CsV2HS2 in Cmcm by r2SCAN+rVV10 -> volume 26.1 A^3/atom
cooperite (PtS), [001] axis strained uniaxially by +3% by r2SCAN -> calculated bandgap energy 0.48 eV; vs expt.: unstrained PtS (tetragonal, B17, P42/mmc): optical gap = 0.8 eV (polycrystal)
ordered K0.5Li0.5I in #123 by PET-OMAD-S (machine-learned potential) -> volume 35.8 A^3/atom
CsCl-type LuAu by PBEsol -> volume 21.0 A^3/atom; vs expt.: volume = 21.35 Å³/atom (diffraction)
BSb in #216 by LDA -> CBM effective mass 0.32 mₑ
intermetallic Lu2NiIr in #225 by r2SCAN -> ΔEf -0.76 eV atom⁻¹
intermetallic Ti3Pd2In3 in #189 by PBE -> calculated bandgap energy 0.00 eV
WSSe in #8, atomically thin sheet, 1-layer by PBE+D3(BJ) -> cleavage energy Ecl 0.55 J m-2
K7Cu2F11 (potassium copper fluoride) in #139 by r2SCAN -> crystal density 3.10 g cm⁻³, decomposition energy (negative if stable) 28 meV/atom, cohesive energy 3.81 eV atom⁻¹, D(EF) 0.07 per eV per atom
ordered BiI0.5Br0.5 in #12 by HSE06 -> calculated minimum direct energy gap 0.97 eV; vs expt.: BiI0.5Br0.5 (alloy, C2/m): band gap = 0.1 eV (77 K, laser ARPES on cleaved)
BeZnS2 (beryllium zinc sulfide) in #156, [0001] axis strained uniaxially by -2% by LDA -> volume 16.0 A^3/atom
ordered Sn0.25Si0.75 in #115 by GFN1-xTB (tight binding) -> volume 24.1 A^3/atom
GaAs:Be ([Be] = 10^19.25 cm⁻³, growth temperature 900 °C, anion share 0.54) by r2SCAN -> decimal logarithm of the hole number density per cubic centimetre 19.25, base-10 logarithm of the compensating charge per cubic centimeter 13.66, decimal logarithm of the solubility in atoms per cubic centimetre 20.74, solute supersaturation Δμ -0.819 eV
zinc-blende ZnSe in F-43m by LAK -> CBM effective mass 0.14 mₑ; vs expt.: electron mass = 0.16 m_e (cubic)
Ag2TiBr6 (silver titanium bromide) in #12 by rev-vdW-DF2 -> crystal density 4.97 g cm⁻³
intermetallic LiRhAl2 in #225 by r2SCAN -> width of the photon-energy range with indefinite permittivity 0.00 eV, chroma in the L*a*b* color space 28, lightness index L* 72, CIE a* 25, yellowness (b*) 10, smallest eigenvalue of the plasma frequency tensor 7.35 eV
TiOCl in #59 by r2SCAN -> smallest eigenvalue of the plasma frequency tensor 0.21 eV, flat-surface solar absorptance 59 %, −Re(ε)/Im(ε) at a wavelength of 633 nm 0.00, R(633 nm) 54 %, light transmittance τv of a layer of thickness 10 nm under daylight illumination 79 %, polarised reflectance contrast ΔR at 633 nm 61 points
Sr4NiAu in Pmc21, wavelength: 633, thickness: 10 by PBEsol, for the best-conducting or the mean polarisation -> lowest plasmon energy ħω_p (highest-conductivity or averaged polarization) 4.37 eV
Mg16ZrAl12 in I-43m by r2SCAN -> volume 19.4 A^3/atom
Zr2TiBr6 in Cm by HSE06 -> calculated minimum direct energy gap 1.53 eV
CaV2O6 (calcium vanadium oxide) in #12 by HSE06 -> calculated minimum direct energy gap 4.53 eV
Ca2BCF3 in #64 by r2SCAN+rVV10 with independent particles and HSE06's gap -> independent-particle electronic dielectric constant 4.79, polarization-dependent absorption edge shift 2.50 eV, theoretical maximum solar cell efficiency for a film 500 nm thick 25.6 %, absorption coefficient at 589 nm 33.21 per μm
CoAsP2 in #71 by r2SCAN+rVV10 -> crystal density 5.38 g cm⁻³, decomposition energy (negative if stable) 45 meV/atom, cohesive energy 4.19 eV atom⁻¹, D(EF) 0.01 per eV per atom
A15 Nb3Ga by PBEsol -> bulk modulus B 178 GPa; vs expt.: bulk modulus = 198 GPa (powder)